Calculated properties

| Formula | Symmetry | Functional | Remark | Result | measured |
|---|---|---|---|---|---|
| Cu3NbSeS3 | R3m | DFT (r2SCAN) | - | electronic permittivity 6.35; ionic permittivity 0.30; refractive index 2.52; birefringence 0.017; reflectance below the gap 0.186; electronic polarisability 25.8 Å³ per formula unit | - |
| hexagonal Sm3MnAlS7 | P63 | r2SCAN and HSE06 | - | electronic permittivity 6.32; ionic permittivity 9.81; refractive index 2.51; birefringence 0.023; reflectance below the gap 0.185; electronic polarisability 39.5 Å³ per formula unit | - |
| orthorhombic Ti3SnO8 | Cmmm | r2SCANh | - | electronic permittivity 5.61; lowest optical vibration at Γ -41 cm⁻¹; highest vibration at Γ, with the longitudinal shift 823 cm⁻¹ | - |
| monoclinic InSe | C2/m | hybrid DFT (HSE06) | - | electronic permittivity 9.49; refractive index 3.08; birefringence 0.653; reflectance below the gap 0.260; electronic polarisability 9.40 Å³ per formula unit | InSe (R3m): electronic permittivity 7.4 (in the basal plane) |
| monoclinic C6H15NO8 | P21 | r2SCAN and r2SCAN+rVV10 | - | electronic permittivity 2.40; ionic permittivity 1.99; refractive index 1.55; birefringence 0.081; reflectance below the gap 0.046; electronic polarisability 18.0 Å³ per formula unit | - |
| cubic perovskite BaZrS3 | - | hybrid DFT (HSE06) | - | electronic permittivity 7.80; refractive index 2.79; birefringence 0.000; reflectance below the gap 0.223; electronic polarisability 20.9 Å³ per formula unit | - |
| trigonal CaAl2Si2O8 | P-3c1 | hybrid DFT (HSE06) | - | electronic permittivity 2.47; refractive index 1.57; birefringence 0.005; reflectance below the gap 0.049; electronic polarisability 13.1 Å³ per formula unit | CaAl2Si2O8 (anorthite, P-1): refractive index 1.585 (average), size of the birefringence 0.013 (single crystal, at 589 nm) |
| Y2S3 | Pnma | hybrid DFT (HSE06) | - | electronic permittivity 6.74; refractive index 2.60; birefringence 0.079; reflectance below the gap 0.197; electronic polarisability 17.0 Å³ per formula unit | Y2S3 (P21/m): refractive index 2.61 (at 589 nm, only one index listed) |
| cubic SrTiO3 | Pm-3m | DFT (r2SCAN) | has imaginary modes | electronic permittivity 5.64; refractive index 2.37; birefringence 0.000; reflectance below the gap 0.166; electronic polarisability 8.64 Å³ per formula unit; highest polar longitudinal frequency 772 cm-1 | electronic permittivity 6.1 (from refractive index squared), refractive index 2.38 (cubic perovskite, at 633 nm, 298 K); SrTiO3 (phase not stated): size of the birefringence 0.0024 (single crystal, fully 18O-substituted, approximate low-temperature maximum, under 1.40 kV/cm along [110], rotating analyzer) |
| orthorhombic Zn2TaN3 | Cmc21 | hybrid DFT (HSE06) | - | electronic permittivity 5.88; refractive index 2.42; birefringence 0.057; reflectance below the gap 0.173; electronic polarisability 11.2 Å³ per formula unit | - |
| monoclinic BaNb2N4 | Cc | hybrid DFT (HSE06) | - | electronic permittivity 5.50; refractive index 2.35; birefringence 0.184; reflectance below the gap 0.162; electronic polarisability 19.4 Å³ per formula unit | - |
| orthorhombic SrPdPt2O6 | Cmmm | hybrid DFT (HSE06) | - | electronic permittivity 6.94; refractive index 2.63; birefringence 0.176; reflectance below the gap 0.202; electronic polarisability 19.5 Å³ per formula unit | - |
| tetragonal BiNbO4 | I41/a | hybrid DFT (HSE06) | - | electronic permittivity 5.47; refractive index 2.34; birefringence 0.109; reflectance below the gap 0.161; electronic polarisability 11.5 Å³ per formula unit | - |
| La2ZnPtO6 | P21/c | hybrid DFT (HSE06) | - | electronic permittivity 5.15; refractive index 2.27; birefringence 0.030; reflectance below the gap 0.151; electronic polarisability 17.5 Å³ per formula unit | - |
| monoclinic Ba2CuF7 | C2/c | hybrid DFT (HSE06) | - | electronic permittivity 2.51; refractive index 1.58; birefringence 0.158; reflectance below the gap 0.051; electronic polarisability 12.6 Å³ per formula unit | - |
| InNbO4 | C2/m | DFT (r2SCAN) | - | electronic permittivity 4.16; ionic permittivity 15.1; refractive index 2.04; birefringence 0.150; reflectance below the gap 0.117; electronic polarisability 10.5 Å³ per formula unit | - |
| monoclinic C18H12N6O4Zn | C2 | hybrid DFT (HSE06) | - | electronic permittivity 2.79; refractive index 1.67; birefringence 0.299; reflectance below the gap 0.063; electronic polarisability 37.4 Å³ per formula unit | - |
| triclinic CoAuF6 | P-1 | r2SCAN+U+rVV10 and HSE06 | - | electronic permittivity 2.92; ionic permittivity 3.28; refractive index 1.71; birefringence 0.220; reflectance below the gap 0.068; electronic polarisability 9.70 Å³ per formula unit | - |
| triclinic Zn8Si18O41(BO3)2 | P1 | DFT (r2SCAN) | - | electronic permittivity 2.47; lowest optical vibration at Γ 28 cm⁻¹; highest vibration at Γ, with the longitudinal shift 1446 cm⁻¹ | - |
| rhombohedral CsTe2O6 | R-3m | DFT (r2SCAN) | - | electronic permittivity 6.00; ionic permittivity 16.1; refractive index 2.45; birefringence 0.477; reflectance below the gap 0.176; electronic polarisability 21.2 Å³ per formula unit | - |
| monoclinic Sr3AsP | P21/c | r2SCAN and r2SCAN+rVV10 | - | electronic permittivity 7.43; ionic permittivity 8.35; refractive index 2.73; birefringence 0.028; reflectance below the gap 0.215; electronic polarisability 25.6 Å³ per formula unit | - |
| monoclinic Ca2YPtO6 | P21/c | hybrid DFT (HSE06) | - | electronic permittivity 6.70; refractive index 2.59; birefringence 0.324; reflectance below the gap 0.196; electronic polarisability 20.1 Å³ per formula unit | - |
| tetragonal Ba2HfS4 | I4/mmm | hybrid DFT (HSE06) | - | electronic permittivity 5.80; refractive index 2.41; birefringence 0.091; reflectance below the gap 0.171; electronic polarisability 28.0 Å³ per formula unit | - |
| La4CuO7 | C2/m | r2SCAN and HSE06 | - | electronic permittivity 4.50; ionic permittivity 17.8; refractive index 2.12; birefringence 0.201; reflectance below the gap 0.129; electronic polarisability 23.4 Å³ per formula unit | - |
| orthorhombic V2O5 | Pnma | r2SCAN and r2SCAN+rVV10 | - | electronic permittivity 3.96; ionic permittivity 3.37; refractive index 1.99; birefringence 0.329; reflectance below the gap 0.110; electronic polarisability 11.9 Å³ per formula unit | V2O5 (Pmmn): electronic permittivity 4, refractive index 2.42 |
| monoclinic Ba2Gd(BO3)2Cl | P21/m | r2SCAN and HSE06 | - | electronic permittivity 3.03; ionic permittivity 8.62; refractive index 1.74; birefringence 0.087; reflectance below the gap 0.073; electronic polarisability 18.9 Å³ per formula unit | - |
| trigonal KCr(SO4)2 | P-3 | r2SCAN+U and HSE06 | - | electronic permittivity 2.67; ionic permittivity 3.84; refractive index 1.63; birefringence 0.051; reflectance below the gap 0.058; electronic polarisability 13.5 Å³ per formula unit | - |
| tetragonal Ca2Ge7O16 | P-4b2 | DFT (r2SCAN) | - | electronic permittivity 3.30; ionic permittivity 6.21; refractive index 1.82; birefringence 0.003; reflectance below the gap 0.084; electronic polarisability 31.2 Å³ per formula unit | - |
| monoclinic Zn(NO3)2·2H2O | P21/c | hybrid DFT (HSE06) | - | electronic permittivity 2.47; refractive index 1.57; birefringence 0.161; reflectance below the gap 0.050; electronic polarisability 10.9 Å³ per formula unit | - |
| triclinic CuTaO3F | P-1 | hybrid DFT (HSE06) | - | electronic permittivity 3.70; refractive index 1.92; birefringence 0.204; reflectance below the gap 0.100; electronic polarisability 8.47 Å³ per formula unit | - |
| monoclinic Ba2CrO5 | C2/m | hybrid DFT (HSE06) | - | electronic permittivity 3.41; refractive index 1.85; birefringence 0.052; reflectance below the gap 0.088; electronic polarisability 15.4 Å³ per formula unit | - |
| tetragonal CaB2C2 | I4/mcm | hybrid DFT (HSE06) | - | electronic permittivity 10.7; refractive index 3.27; birefringence 0.812; reflectance below the gap 0.282; electronic polarisability 9.62 Å³ per formula unit | - |